First-principles data

crystal & space group & case & theory & remark & heat of formation [eV atom⁻¹] & experimental value \\
\hline
Ni3 Sn4 & R$\bar{3}$m, #166 & - & DFT-r2SCAN & - & -0.17 & Ni3 Sn4 (C2/m): formation enthalpy -168 kJ/mol \\
Al1 In3 P2 Sb2 & Cmm2, #35 & - & DFT-HSE06 & doubtful: it includes the strain energy of another functional's geometry & -0.27 & - \\
Cs1 N2 O8 V1 & P2$_1$2$_1$2$_1$, #19 & - & DFT-r2SCAN & - & -1.24 & - \\
rock salt EuO & - & - & PBE0 & - & -2.76 & formation enthalpy -145.2 kcal/mol (298 K, corrected for assumed Eu2O3 content of EuO1.02 sample, aqueous solution calorimetry) \\
Mo1 O4 Tl1 & P$\bar{3}$, #147 & - & DFT-r2SCAN & - & -1.69 & - \\
Cr1 Na1 O6 Pu1 & C2/c, #15 & - & r²SCAN+U & - & -2.30 & - \\
Ba3 Cl4 Eu1 H4 & I4mm, #107 & - & DFT-PBEsol & - & -1.64 & - \\
Ge1 Se3 Si1 & C2/m, #12 & - & r²SCAN+rVV10 & - & -0.34 & - \\
Ag1 Al2 Ru3 Ti2 & P4/mmm, #123 & - & DFT-HSE06 & - & -0.81 & - \\
SnSi4C & Imm2 & - & OFR2 & - & 0.33 & - \\
AuCu4In & P3m1 & - & PET-OMAD-S (machine-learned potential) & - & 0.16 & - \\
N2 Se1 Zr2 & P6$_3$/mmc, #194 & - & DFT-HSE06 & - & -1.80 & - \\
Ir1 Si3 Y1 & I4mm, #107 & - & PET-MAD-S 1.6 (machine-learned potential) & - & -0.83 & - \\
Mg3 Zn11 & Immm, #71 & - & DFT-r2SCAN & - & -0.05 & - \\
B8 Ti1 V5 & P$\bar{4}$m2, #115 & - & DFT-r2SCAN & - & -0.93 & - \\
Bi1 O12 P3 Pb3 & Cc, #9 & - & r²SCAN+rVV10, corrected for spin-orbit coupling & - & -2.03 & - \\
O5 Ta1 V1 & P2$_1$/c, #14 & - & DFT-r2SCAN & - & -2.83 & - \\
zircon-type YbPO$_4$ & - & - & PBE0 & - & -3.02 & formation enthalpy -1937 kJ/mol (powder, 298 K, oxide-melt drop solution calorimetry) \\
full-Heusler Pd$_2$HfGa & - & at the r²SCAN equilibrium geometry & RPA & - & -0.76 & - \\
Pd1 Ta1 & P4/nmm, #129 & - & LAK & - & -0.31 & - \\
Ba1 Br5 Y1 & C2/c, #15 & - & r²SCAN+rVV10 & - & -2.23 & - \\
Al5 Ni2 Zr1 & I4/mmm, #139 & - & DFT-r2SCAN & - & -0.62 & - \\
RbAuNpS3 & Cmcm & - & r²SCAN+rVV10 & - & -1.39 & - \\
Au1 Bi2 Cu2 Ni3 & Amm2, #38 & - & optPBE-vdW & doubtful: it includes the strain energy of another functional's geometry & 0.18 & - \\
GdCuO3 & R-3c & - & r²SCAN+U & - & -2.20 & - \\
Ru3 Sc2 Si5 & Ibam, #72 & - & DFT-r2SCAN & - & -0.81 & - \\
Cr1 Mo1 Rh2 & I4/mmm, #139 & - & DFT-r2SCAN & - & -0.11 & - \\
As3 Ga3 In1 P1 & Pmm2, #25 & - & DFT-PBEsol & - & -0.28 & - \\
As1 N1 O1 Th2 & P1, #1 & - & MACE-MPA-0+D3(BJ) (machine-learned potential) & - & -2.40 & - \\
Li2MnSnBr6 & R3 & - & r²SCAN+U+rVV10 & - & -1.28 & - \\
Ba3 Ga1 In2 Sr3 & P$\bar{6}$2m, #189 & - & DFT-r2SCAN & - & -0.34 & - \\
Hf3Bi & Pm-3n & - & r²SCAN+rVV10 & - & -0.08 & - \\